Simulation summary

Ag$_{3}$AlGa$_{4}$La$_{2}$ in #115 by DFT (r2SCAN) => elastic shear modulus 37.3 GPa, E 97.3 GPa, Poisson's ratio σ 0.30, mass per unit volume 7.20 g/cm3, bulk modulus 82.9 GPa, universal anisotropic index 0.43
Be$_{2}$CoNi in #139 by DFT (r2SCAN) => elastic shear modulus 143 GPa, E 349 GPa
NaPd$_{2}$S$_{3}$ in #164 by DFT (r2SCAN) => elastic shear modulus 14 GPa, E 37 GPa
CrRh3As4 in Pm by DFT (r2SCAN) => elastic shear modulus 65.6 GPa, E 170 GPa, Poisson's ratio σ 0.30, mass per unit volume 8.77 g/cm3, bulk modulus 142 GPa, universal anisotropic index 0.11
IrTe$_{2}$ in #12 by DFT (r2SCAN) => elastic shear modulus 53.1 GPa, E 134 GPa, Poisson's ratio σ 0.27, mass per unit volume 10.2 g/cm3, bulk modulus 89.8 GPa, universal anisotropic index 0.64; vs expt.: IrTe2 (P-3m1): density 10.3 g/cm³ (X-ray density), bulk modulus 126 GPa
MnSe$_{8}$Ti$_{4}$ in #12 by DFT (r2SCAN) => elastic shear modulus 33.3 GPa, E 80.4 GPa, Poisson's ratio σ 0.21, mass per unit volume 5.21 g/cm3, bulk modulus 43.8 GPa, universal anisotropic index 0.63
CoGdSi in #129 by DFT (r2SCAN) => elastic shear modulus 64 GPa, E 156 GPa
Sr2TiSnO6 in Fm-3m by DFT (r2SCAN) => elastic shear modulus 107 GPa, E 268 GPa, Poisson's ratio σ 0.25, mass per unit volume 5.75 g/cm3, bulk modulus 177 GPa, universal anisotropic index 0.01
IrMg$_{2}$Ni$_{3}$Si$_{4}$ in #115 by DFT (r2SCAN) => elastic shear modulus 57.3 GPa, E 153 GPa, Poisson's ratio σ 0.33, mass per unit volume 6.26 g/cm3, bulk modulus 150 GPa, universal anisotropic index 0.16
NiO$_{10}$Se$_{2}$V$_{2}$ in #2 by r²SCAN+U => elastic shear modulus 50.5 GPa, E 122 GPa, Poisson's ratio σ 0.21, mass per unit volume 4.43 g/cm3, bulk modulus 66.4 GPa, universal anisotropic index 0.62
CCo$_{2}$GaMn in #123 by DFT (r2SCAN) => elastic shear modulus 82.8 GPa, E 209 GPa, Poisson's ratio σ 0.26, mass per unit volume 7.63 g/cm3, bulk modulus 144 GPa, universal anisotropic index 0.64
LaN$_{2}$Sr in #12 by DFT (r2SCAN) => elastic shear modulus 35.4 GPa, E 86.0 GPa, Poisson's ratio σ 0.21, mass per unit volume 5.32 g/cm3, bulk modulus 42.8 GPa, universal anisotropic index 2.0
BaF$_{6}$Sn$_{2}$ in #15 by DFT (r2SCAN) => elastic shear modulus 11.1 GPa, E 29.1 GPa, Poisson's ratio σ 0.31, mass per unit volume 4.91 g/cm3, bulk modulus 23.6 GPa, universal anisotropic index 3.1
Ba$_{2}$GaS$_{5}$Sc in #36 by r²SCAN+rVV10 => elastic shear modulus 26.2 GPa, E 66.8 GPa, Poisson's ratio σ 0.28, mass per unit volume 4.08 g/cm3, bulk modulus 49.0 GPa, universal anisotropic index 0.82
cubic Ni-I boracite (B$_{7}$INi$_{3}$O$_{13}$) by r²SCAN+U => elastic shear modulus 99.8 GPa, E 251 GPa, Poisson's ratio σ 0.26, mass per unit volume 4.45 g/cm3, bulk modulus 171 GPa, universal anisotropic index 0.21
BaSr2(BO3)2 in C2/m by DFT (r2SCAN) => elastic shear modulus 27.8 GPa, E 70.1 GPa, Poisson's ratio σ 0.26, mass per unit volume 4.47 g/cm3, bulk modulus 39.8 GPa, universal anisotropic index 4.4
Ge$_{3}$NiY in #65 by DFT (r2SCAN) => elastic shear modulus 68.1 GPa, E 168 GPa, Poisson's ratio σ 0.24, mass per unit volume 6.80 g/cm3, bulk modulus 105 GPa, universal anisotropic index 0.20
FePO4·H2O in C2/c by r²SCAN+U => elastic shear modulus 45.4 GPa, E 113 GPa, Poisson's ratio σ 0.25, mass per unit volume 3.19 g/cm3, bulk modulus 67.4 GPa, universal anisotropic index 0.75
CuFe$_{2}$O$_{8}$Sr$_{3}$ in #25 by r²SCAN+U => elastic shear modulus 71.9 GPa, E 184 GPa, Poisson's ratio σ 0.28, mass per unit volume 5.53 g/cm3, bulk modulus 135 GPa, universal anisotropic index 0.60
CrFe$_{7}$ in #139 by DFT (r2SCAN) => elastic shear modulus 83.1 GPa, E 211 GPa, Poisson's ratio σ 0.27, mass per unit volume 7.82 g/cm3, bulk modulus 153 GPa, universal anisotropic index 0.42
C$_{3}$Hf$_{6}$N$_{4}$ in #146 by DFT (r2SCAN) => elastic shear modulus 155 GPa, E 374 GPa
HfTi4C4N in R-3m by DFT (r2SCAN) => elastic shear modulus 200 GPa, E 479 GPa; vs expt.: HfTi4C4N (alloy, Fm-3m): Young's modulus 460 GPa (sound velocity)
SrRh2Cu4 in I4/mmm by DFT (r2SCAN) => elastic shear modulus 47.6 GPa, E 127 GPa, Poisson's ratio σ 0.34, mass per unit volume 8.55 g/cm3, bulk modulus 128 GPa, universal anisotropic index 0.49
TbCrO4 in I41/a by r²SCAN+U => elastic shear modulus 62.8 GPa, E 167 GPa, Poisson's ratio σ 0.33, mass per unit volume 6.43 g/cm3, bulk modulus 159 GPa, universal anisotropic index 0.57